Calculated properties

According to r2SCAN+U shifted to the HSE06 gap, Mn3OF5 in C2/m has a computed absorption onset energy minus bandgap of 0.10 eV, a photon energy hν at the 10 per micron onset of direct absorption of 2.56 eV, a coefficient of direct absorption for 589 nm light of 0.00 per μm and a photovoltaic efficiency limit of a 0.5 μm film from direct optical transitions of 11.8 %.
According to r²SCAN, magnesium cyanamide in R-3m has a frequency of the most intense IR-active phonon of 2140 1/cm, an intensity of the strongest IR band of 2358 km/mol, an infrared intensity sum of 3777 km/mol and a highest infrared-active longitudinal optical mode frequency of 2284 1/cm.
According to HSE, the (201) surface of TlEuMo2O8 in P4/nnc (ending in O (out of Mo2O2) over O, half a plane of Mo2O2, O, O, TlEu, O, O, O, Mo2O (out of Mo2O2) and O, from the bulk band edges) has a surface ionization potential of 8.55 eV.
At the r²SCAN level, SZO in R3c (remark: doubtful) shows an atomic volume of 13.9 Å³ per atom. When SrZrO3 (Pnma) is measured, the volume is 13.79 Å³/atom (diffraction).
According to r²SCAN, Sr2PdO3 in Immm has a heat of formation of -2.28 eV/atom.
According to r²SCAN, Mg4Zn3O7 in R-3m (ordering with R-3m symmetry, 43% of pairs unlike) has a heat of formation of -2.41 eV/atom.
According to r²SCAN, RbNdW2O8 in C2/c has an rms displacement u_rms of W along [100] at T = 298 K of 0.068 angstrom, an rms vibrational amplitude of W in the b direction at 298 K of 0.066 angstrom, a root mean square atomic displacement (W, ∥ c, 298 K) of 0.069 angstrom, an rms displacement u_rms of O along [100] at T = 298 K of 0.093 angstrom, an rms vibrational amplitude of O in the b direction at 298 K of 0.090 angstrom and a root mean square atomic displacement (O, ∥ c, 298 K) of 0.093 angstrom.
According to r2SCAN+rVV10, a film of Pd7Se4 (100) on MgS (100) (remark: this method failed a lab check: work of separation) has an interfacial work of separation of 1.04 J/m2.
According to r²SCAN, Y2Pd4ZnGa3 in P-4m2 has an energy width ΔE of the hyperbolic window of 0.00 eV and a mean ε2 over 800–2500 nm (interband only, no Drude term) of 40.
According to the study of a defect (r2SCAN, along one configuration coordinate), Ni on Ga's site in GaAl3N4 in Pm has a full width at half-maximum (FWHM) of the defect-related PL band at 300 K of 0.49 eV and a defect Huang-Rhys factor S of 6.4.
At the r²SCAN level, Hf2Ge in I4/mcm shows a hafnium electric field gradient (V_zz) of 4.46 ×10²¹ V/m², an asymmetry parameter of the electric field gradient at Hf of 0.98, a modulus of the hafnium nuclear quadrupole coupling e²Qq/h of 364 MHz, a highest-frequency Hf NQR line of 69.9 MHz, a germanium electric field gradient (V_zz) of 12.6 ×10²¹ V/m² and an asymmetry parameter of the electric field gradient at Ge of 0.00.
At the r2SCAN+rVV10 level, a film of Nb (100) on YSb (100) shows an interfacial work of separation of 2.15 J/m2, a shortest distance across the interface of 2.81 angstrom and a work function of Nb minus that of YSb of -0.38 eV.
According to r2SCAN + SOC, BaTiV2O8 in P-3m1 has a SOC-induced valence-band spin splitting of 0.00 meV, a valence-band spin-splitting coefficient α of 0.00 eV Å, a spin splitting of the conduction band of 0.00 meV and a spin-splitting coefficient α for conduction electrons of 0.00 eV Å.
At the r2SCAN with the gap of HSE06, with independent particles level, AgI in F-43m (gap: HSE06) shows a film thickness required to reach an optical density of 3 at 193 nm of 83 nm, an index of refraction of the film at 193 nm of 2.71 and an extinction coefficient k of the film at 193 nm of 1.23.
According to r²SCAN, Ag2CdGeS2Se2 in Fmm2 has a minimum optical phonon frequency ω_min at the Γ point (imaginary modes negative) of 27.92 1/cm.
At the HSE06 + SOC level, KHgSb in P63/mmc shows an intrinsic σ/τ at 300 K of 0.017 ×10¹⁸ per Ω m s, an intrinsic σ/τ at 600 K of 0.62 ×10¹⁸ per Ω m s and an intrinsic σ/τ at 900 K of 2.5 ×10¹⁸ per Ω m s.
At the r2SCAN+rVV10 level, KScTeSe in R3m (at 600 K) shows a 100 × F_cubic/F_harmonic at classical thermal displacements of 29, a percent of heat-carrying phonon scattering due to four-phonon processes of 14 and a percentage contribution of tunneling to thermal conductivity of 9.
At the DD-RSH-CAM level, Al replacing Hf in HfGe2O6 in C2/c shows an E(0/+) - E_VBM of 2.54 eV, an E_CBM - E(0/+) of 5.60 eV, an E(−/0) - E_VBM of 2.88 eV and an E_CBM - E(−/0) of 5.26 eV.
According to r2SCAN+D3(BJ), C2H6N4Se2 in P21/c has a directionally averaged hole effective mass (harmonic mean) of 1.410 m0.
According to r²SCAN, HfZnGaAl in Pmmm has a Drude plasma frequency of 6.02 eV, a root-mean-square Fermi velocity of 10.0 ×10⁵ m/s, a ρ_0 × λ of 14.4 ×10⁻¹⁶ Ω m², a smallest intraband plasma frequency of 5.92 eV, a maximum plasma frequency of 6.20 eV and a ρλ along the most favorable axis of 13.9 ×10⁻¹⁶ Ω m².
According to GGA-PBEsol, Zr3AuZn2 in P4/mmm has a compression modulus of 126 GPa.
According to r2SCAN+rVV10, Cu2MgSnTe4 in I-4 has a band gap pressure coefficient of 20.9 meV/GPa, a computed band-gap deformation potential dE_g/d ln V of -1.04 eV, a computed slope of the minimum direct gap vs. ln(V/V_0) of -1.97 eV and a bulk modulus of 49.8 GPa.
According to r²SCAN, TiCu4ZnIn2 in P4/mmm (remark: metallic, and in good metals electrons carry most of the heat) has a bulk/shear modulus ratio of 2.89, a P-wave velocity V_P of 4.57 km/s, a transverse speed of sound of 2.22 km/s, an average speed of sound of 2.50 km/s, a Debye characteristic temperature of 302 K and a minimum lattice thermal conductivity of 0.83 W/m-K.
According to r2SCAN+rVV10, Rb2TiI4Br2 in C2/m has a distance to the convex hull of 22 meV atom⁻¹, a cohesive energy per atom of 3.09 eV/atom, a crystallographic density D_x of 4.48 g/cm3 and an E_form (SOC) of -1.377 eV/atom.